Simulation summary

compound & space group & case & method & result & observed \\
\hline
ZrTaNb2N4 & P4mm & - & DFT (PBEsol) & lowest q = 0 optical phonon frequency ν$_{opt}$ (minus sign if imaginary) 67.33 cm⁻¹ & - \\
silicon(IV) oxide (SiO$_{2}$) & F$\bar{4}$3m & - & DFT (PBE) & ρ$_{calc}$ 1.36 g/cc; ΔE vs. competing phases 104 meV per atom; crystal binding energy relative to isolated atoms 6.28 eV per atom & SiO2 (amorphous, fused quartz glass): density = 2.2 g/cm³ (293 K); SiO2 (phase not stated): cohesive energy = 445.8 kcal/mol \\
SrPd$_{2}$Cd & R$\bar{3}$m & - & DFT (r2SCAN) & ρ$_{calc}$ 8.12 g/cc; ΔE vs. competing phases -15 meV per atom; crystal binding energy relative to isolated atoms 3.37 eV per atom; DOS at E$_{F}$ 0.34 per eV per atom & - \\
TlFeO3 & Pnma & - & DFT (r2SCAN) & elastic shear modulus 69 GPa; Young's modulus E 184 GPa & - \\
Bi2Br3F3 & P1 & no spin & DFT (PBE) & ρ$_{calc}$ 5.63 g/cc; crystal binding energy relative to isolated atoms 3.13 eV per atom & - \\
CsIrS2 & P63/mmc & - & r2SCAN, harmonic & upper edge divided by lower edge of the lowest-frequency gap in the r2SCAN phonon spectrum (set to 1 without a gap) 1.49; highest frequency in the r²SCAN phonon dispersion 366 cm⁻¹; min. optical phonon freq. at Γ (DFT-r2SCAN, neg. if imag.) 39 cm⁻¹; Cs phonon band center from r2SCAN 75 cm⁻¹; RMS displacement of Cs along one axis at 298 K (r2SCAN) 0.114 Å; RMS displacement of Cs along one axis at 0 K (r2SCAN) 0.0433 Å & - \\
GdPtBi & F$\bar{4}$3m & - & r2SCAN+rVV10 & ρ$_{calc}$ 12.33 g/cc; ΔE vs. competing phases -141 meV per atom; crystal binding energy relative to isolated atoms 5.43 eV per atom; DOS at E$_{F}$ 0.01 per eV per atom & - \\
rocksalt tantalum(IV) carbide & Fm$\bar{3}$m & - & DFT (r2SCAN) & e-ph coupling constant 0.978; electronic mean free path at T = 300 K 3.631 nm & electron–phonon coupling constant = 0.65 (rock salt, powder, by McMillan's formula, specific heat and Tc with McMillan formula) \\
hcp Re & P63/mmc & +2.4% biaxial strain in the (0001) plane & DFT (PBEsol) & lowest q = 0 optical phonon frequency ν$_{opt}$ (minus sign if imaginary) 99.99 cm⁻¹; phonon-limited basal-plane resistivity at 300 K 24.31 μΩ-cm; phonon resistivity ρ$_{ph}$ parallel to c at T = 300 K 16.70 μΩ-cm; e-ph coupling constant 0.934; electronic mean free path at T = 300 K 3.256 nm & unstrained Re (P63/mmc): resistivity = 17.5 μΩ cm (single crystal, in the basal plane, 275 K), electron–phonon coupling constant = 0.46 (by McMillan's formula); unstrained Re (hcp, P63/mmc): resistivity = 17.63 μΩ cm (single crystal, along c, 300 K) \\
TiNbH$_{4}$ & P4/mmm & - & DFT (PBE) & volume 7.6 Å³/atom & - \\
iron(III) oxychloride (FeOCl) & Pmmn & - & DFT (r2SCAN) & volume 16.9 Å³/atom & volume = 16.47 Å³/atom (diffraction) \\
pyrite ferrous disulfide & Pa$\bar{3}$ & - & hybrid DFT (HSE06) & theoretical energy gap 2.18 eV & - \\